Q: What does r²SCAN give for Y2B3C2 in Cmmm, orthorhombic?
A: The a-axis resistivity at 300 K is 22 μΩ-cm, the ρb(300 K) is 16 μΩ-cm and the resistivity parallel to c at 300 K is 31 μΩ-cm.

Task: estimate the r2SCAN+U+rVV10 result for CrF3·3H2O in R3m, rhombohedral.
Answer: spin splitting between the valence band edges 1.63 eV and opposite-spin conduction band edge above the CBM 0.70 eV

Q: What does HSE give for MgS in R3m, rhombohedral?
A: The ion-clamped dielectric constant is 3.74, the real part of the refractive index is 1.93, the birefringence δ is 0.014, the below-gap reflectance is 0.101 and the optical polarizability is 5.17 Å³ per formula unit.
As measured, MgS (Fm-3m) has a refractive index of 2.268 (at 589 nm, 298 K). As measured, MgS (rock-salt, Fm-3m) has an electronic permittivity of 5.11.

Q: What does vdW-DF-C09 give for RhPd4Pt4 in Cm, monoclinic (remark: doubtful: it includes the strain energy of another functional's geometry)?
A: The RhPt8–RhPd8 mixing energy (I4/mmm endmembers as reference) is -21.15 meV/atom.

Task: estimate the r²SCAN result for KAlF4 in P4/mmm, tetragonal.
Answer: energy offset between the first and second valence bands 0.00 eV

Q: What does GGA-PBEsol give for Ba3Y4O9 in R3, rhombohedral?
A: The formation enthalpy is -3.28 eV atom⁻¹.

Q: What does r²SCAN give for La5B4N9 in Pbcm?
A: The nearest-neighbour B–N distance is 1.42 angstrom and the nearest-neighbour La–N distance is 2.40 angstrom.

Task: estimate the r²SCAN result for the 99Ru Mössbauer spectrum of CaLaRu2Si4 in Pm, monoclinic.
Answer: average Mössbauer isomer shift (IS) referenced to ruthenium metal -0.26 mm/s

Task: estimate the r²SCAN result for Fe5Sn in C2/m.
Answer: bulk modulus 153 GPa

Q: What does r²SCAN give for HfNb6Sn6 in P6/mmm, hexagonal?
A: The distance between nearest niobium atoms is 2.86 angstrom, the nearest-neighbour Nb–Sn distance is 2.89 angstrom and the nearest-neighbour Hf–Sn distance is 3.05 angstrom.

Task: estimate the r2SCAN+rVV10 result for C9H10BrNO in Cc.
Answer: average electron effective mass 3.50 mₑ

Q: What does r²SCAN give for Sr2ZnWO6 in P21/c (at 300 K)?
A: The frequency ω at which the normalized cumulative κL reaches 50% is 64 cm⁻¹ and the frequency ω at which the normalized cumulative κL reaches 90% is 347 cm⁻¹.

Q: What does r²SCAN give for a (010) slab of CaW2O6 in Pmn2_1, orthorhombic (terminated by 2 O, with Ca beneath)?
A: The specific surface energy is 1.35 J/m².

Task: estimate the r2SCAN with HSE06 band edges result for F on O's site in M-YTaO4 in C2/c (site 8f at 0.16 0.29 0.66, in the growth that favours it most).
Answer: formation energy with the Fermi level at midgap -0.64 eV

Task: estimate the r²SCAN result for Al6Ge5 in R-3c, rhombohedral (300 K).
Answer: 50% quantile of the κL-weighted phonon frequency distribution for a 100 nm grain size 56 cm⁻¹ and 90% quantile of the κL-weighted phonon frequency distribution for a 100 nm grain size 127 cm⁻¹

Task: estimate the r²SCAN result for NbMn3Pt12 in P4/mmm, tetragonal.
Answer: shear modulus 94.0 GPa, Young's modulus 249 GPa, Poisson ratio 0.32, crystallographic density Dx 17.8 g/cc, inverse volume compressibility 235 GPa and universal anisotropy 0.39

Task: estimate the r²SCAN result for Ca2Pd2Cu4P5 in I4/mmm, tetragonal.
Answer: product of resistivity and electron mean free path along the least favourable axis 23.1 ×10⁻¹⁶ Ω m²

Q: What does MS-PBEl give for MoCl3 in Pm-3m (at 1 GPa)?
A: The atomic volume is 27.2 Å³/atom.
Measurements on MoCl3 (C2/c) at ambient pressure find a volume of 22.32 Å³/atom (diffraction).

Task: estimate the SevenNet-l3i5 (machine-learned potential) result for ZnSiO3 in R32.
Answer: atomic volume 9.2 Å³/atom
As measured, ZnSiO3 (C2/c) has a volume of 11.05 Å³/atom (diffraction).

Q: What does GGA-PBEsol give for Pb2RuTaO6 in P4/mmm, tetragonal (+2% biaxial strain parallel to (110), zero out-of-plane strain)?
A: The DOS near EF (about ±0.2 eV) is 0.289 states/eV per atom, the spin polarization around the Fermi energy is -48.13 %, the maximum local spin moment is 0.592 μB, the E_strained − E_unstrained is 12.18 meV/atom and the avg. in-plane stress (+ = tension) is 7.827 GPa.

Q: What does r²SCAN give for NbNO5 in P4/nmm, tetragonal?
A: The atomic volume is 10.7 Å³/atom.

Q: What does a learned potential, on slabs that it relaxed and DFT didn't give for Y3AsTe2 in C2/m (face: (0 0 1))?
A: The area-weighted surface energy of the Wulff shape (MLIP-relaxed slabs, no DFT relaxation) is 0.70 J/m², the relative area of the predominant {hkl} family on the equilibrium crystal shape (ECS), from MLIP-optimized slabs without DFT reoptimization is 66 %, the equilibrium crystal shape (ECS) flatness (slabs relaxed by ML potential, not DFT) is 1, the equilibrium crystal shape (ECS) elongation from MLFF-relaxed slabs without DFT relaxation is 1.02, the sphericity Ψ of the Wulff construction from slabs optimized with a machine-learned interatomic potential and not with DFT is 0.81 and the proportion of the equilibrium habit covered by {001} faces, based on MLP-relaxed slabs without DFT re-relaxation is 1 %.

Task: estimate the r²SCAN result for Y2Ir4Ga3Ge in P-4m2, tetragonal.
Answer: electronic density of states at the Fermi level N(EF) 0.47 per eV per atom

Q: What does r²SCAN give for Y2(SeO3)3 in P63/m?
A: The band gap Eg neglecting spin-orbit coupling (r2SCAN) is 5.17 eV.

Task: estimate the evGW@r2SCAN result for MgCdZn4O6 in P3m1, trigonal.
Answer: computed minimum direct energy gap 2.163 eV

Task: estimate the HSE result for a (010) slab of LaPd2Sn2 in C2/m, monoclinic (slab thickness = 10.2 Å).
Answer: computed band gap Eg 0.00 eV

Task: estimate the r²SCAN result for ZrPdZn2 in Cmcm.
Answer: formation enthalpy -0.47 eV atom⁻¹

Q: What does r²SCAN give for Y3SbO7 in Cmcm, orthorhombic?
A: The yttrium 4d occupation number per atom is 1.1, the barycentre of the filled part of the Y 4d band referenced to the valence band edge Ev is -2.45 eV, the antimony 5s occupation number per atom is 0.7, the barycentre of the filled part of the Sb 5s band referenced to the valence band edge Ev is -7.95 eV, the antimony 5p occupation number per atom is 1.1 and the barycentre of the filled part of the Sb 5p band referenced to the valence band edge Ev is -4.70 eV.

Q: What does r²SCAN give for CuFeIO6 in Pc, monoclinic?
A: The formation enthalpy is -0.74 eV atom⁻¹.

Task: estimate the r2SCAN with HSE06 band edges result for interstitial O in Bi2W2O9 in Pbcn (in the growth that favours it most) (remark: further charges may be stable).
Answer: formation energy in the +3 charge state with the Fermi level at the valence band maximum 0.86 eV, formation energy in the +2 charge state with the Fermi level at the valence band maximum 0.85 eV, formation energy in the +1 charge state with the Fermi level at the valence band maximum 1.59 eV, formation energy in the 0 charge state with the Fermi level at the valence band maximum 2.75 eV, formation energy in the -1 charge state with the Fermi level at the valence band maximum 4.89 eV and formation energy in the -2 charge state with the Fermi level at the valence band maximum 6.91 eV

Task: estimate the r²SCAN result for Ca2AlTiSi2O9F in P-1.
Answer: convex hull distance ΔE_hull 3 meV/atom, cohesive energy of the solid 6.39 eV atom⁻¹ and crystallographic density Dx 3.49 g/cc

Task: estimate the r²SCAN result for ordered Sr0.5Ca0.5La in R3m, rhombohedral.
Answer: volume magnetization μ0M 0.016 T and spin polarization ratio at the Fermi level 37 %